InGaBi<sub>2</sub> (space group P-4m2, no. 115) by DFT-PBEsol (remark: metallic, and in good metals electrons carry most of the heat; the lattice part leaves out scattering by electrons, so may be too high) => minimum optical phonon frequency ω<sub>min</sub> at the Γ point (imaginary modes negative) 22.60 cm^-1, lattice thermal conductivity (κ<sub>xx</sub> + κ<sub>yy</sub> + κ<sub>zz</sub>)/3 at 300 K 4.345 W/(m K), lattice thermal conductivity κ<sub>⊥</sub> (normal to c) at 300 K 4.340 W/(m K), phonon thermal conductivity along the c-axis at 300 K 4.354 W/(m K), κ<sub>l</sub>,avg (300 K, no isotope scattering) 4.352 W/(m K)
Cs<sub>2</sub>SrPbCl<sub>6</sub> (space group Fm-3m, no. 225) by DFT-PBEsol => minimum optical phonon frequency ω<sub>min</sub> at the Γ point (imaginary modes negative) -53.40 cm^-1, mean electronic dielectric constant ε<sub>∞</sub> 2.999, long-wavelength refractive index n<sub>∞</sub> averaged over polarisation directions 1.732, birefringence Δn (n<sub>e</sub> − n<sub>o</sub>) 0.000
Pt2Cu (space group I4/mmm) by DFT-PBEsol => minimum optical phonon frequency ω<sub>min</sub> at the Γ point (imaginary modes negative) 99.55 cm^-1, phonon-limited in-plane resistivity ρ<sub>ab</sub> at 300 K 9.555 micro-ohm cm, phonon-limited resistivity along the c axis at 300 K 12.06 micro-ohm cm, λ 0.352, electronic MFP λ<sub>e</sub> (T = 300 K) 7.357 nm
Ba<sub>2</sub>RuGaO<sub>6</sub> (space group Fm-3m, no. 225) by DFT-PBEsol (remark: not the ground state) => minimum optical phonon frequency ω<sub>min</sub> at the Γ point (imaginary modes negative) 128.4 cm^-1
cristobalite-type GeO<sub>2</sub> (space group P4<sub>1</sub>2<sub>1</sub>2, no. 92), +2% biaxial strain parallel to (110) by r2SCAN+D3(BJ)-ATM => minimum optical phonon frequency ω<sub>min</sub> at the Γ point (imaginary modes negative) 72.78 cm^-1, mean electronic dielectric constant ε<sub>∞</sub> 2.783, long-wavelength refractive index n<sub>∞</sub> averaged over polarisation directions 1.668 [lab value: unstrained GeO2 (P42/mnm): electronic permittivity 4.1 (in the basal plane); unstrained GeO2 (amorphous): refractive index 1.607 (at 589 nm)]
Zr<sub>2</sub>BC (space group Amm2, no. 38) by DFT-PBEsol => minimum optical phonon frequency ω<sub>min</sub> at the Γ point (imaginary modes negative) 200.0 cm^-1
CsBa<sub>2</sub>O<sub>6</sub>At (space group R-3, no. 148) by DFT-r2SCAN => minimum optical phonon frequency ω<sub>min</sub> at the Γ point (imaginary modes negative) 68.95 cm^-1, mean electronic dielectric constant ε<sub>∞</sub> 3.542, long-wavelength refractive index n<sub>∞</sub> averaged over polarisation directions 1.882, birefringence Δn (n<sub>e</sub> − n<sub>o</sub>) 0.001
CoCu<sub>4</sub>In<sub>3</sub> (space group P3m1, no. 156) by MACE-MPA-0 (machine-learned potential) => minimum optical phonon frequency ω<sub>min</sub> at the Γ point (imaginary modes negative) 17.43 cm^-1
La4Pd3O8 (space group I4/mmm), +0.8% biaxial strain in the (001) plane by DFT-PBEsol => minimum optical phonon frequency ω<sub>min</sub> at the Γ point (imaginary modes negative) 10.17 cm^-1
TiAuGa (space group F-43m, no. 216), same cell size and shape as HfAuGa by DFT-PBEsol => minimum optical phonon frequency ω<sub>min</sub> at the Γ point (imaginary modes negative) 151.6 cm^-1
SbNO (space group Cc), -0.5% biaxial strain in the (001) plane by DFT-HSE06 => minimum optical phonon frequency ω<sub>min</sub> at the Γ point (imaginary modes negative) 124.1 cm^-1
CoNi2Mn (space group R-3m) by PET-OMat-S (machine-learned potential) => minimum optical phonon frequency ω<sub>min</sub> at the Γ point (imaginary modes negative) 102.0 cm^-1